DFT results

Hg1 Mg2 Se4 Zn1 [I4̄2m, #121] was studied in PBEsol, where its formation energy equals -0.82 eV/atom.

D019 Fe₃Ga(101̄0) (terminated by FeGa over 2 Fe) was studied in r2SCAN, where its site-projected magnetic moment of the outermost Fe atoms equals 2.88 Bohr magnetons.

Within r2SCAN, Nb5 Se8 Sr1 [C2/m, #12] is found to have a calculated VBM–CBM gap of 0.00 eV.

C1 Si1 [C2/m, #12] (-3.6% uniaxial strain along [100]) was studied in GFN1-xTB (tight binding), where its volume per atom equals 11.3 Å3/atom. Experimentally, unstrained C1 Si1 (R3m) has a volume of 10.36 Å³/atom (diffraction).

Within PBEsol + spin-orbit coupling, La1 Rh1 Sn1 [P6̄2m, #189] is found to have a Drude plasma frequency of 2.6 eV, an rms Fermi velocity of 0.25 ×10⁶ m/s, an electron–phonon coupling-weighted log-average phonon energy ħω_log of 11 meV, a λ-weighted rms phonon frequency √⟨ω²⟩ of 13 meV, an Eliashberg function moment 2∫ω α²F(ω) dω of 120 meV² and a median phonon energy weighted by α²F(ω)/ω of 12 meV.

Al1 As1 Ga3 N3 [P3m1, #156] (+2.4% shear strain between [1-100] and [11-20]) was studied in PBEsol, where its lowest optical-branch frequency at the BZ center (negative for an imaginary mode) equals 48.80 1/cm.

Dy1 Ge2 I8 Rb1 [P1̄, #2] was studied in r2SCAN+rVV10 (remark: 4f levels left out), where its calculated VBM–CBM gap equals 2.39 eV.

Within r2SCAN, Mn2 Sn7 Y3 [Cmmm, #65] is found to have a mean Bader atomic volume of yttrium of 18.3 Å3, a mean Bader atomic volume of manganese of 16.3 Å3 and a mean Bader atomic volume of tin of 30.0 Å3.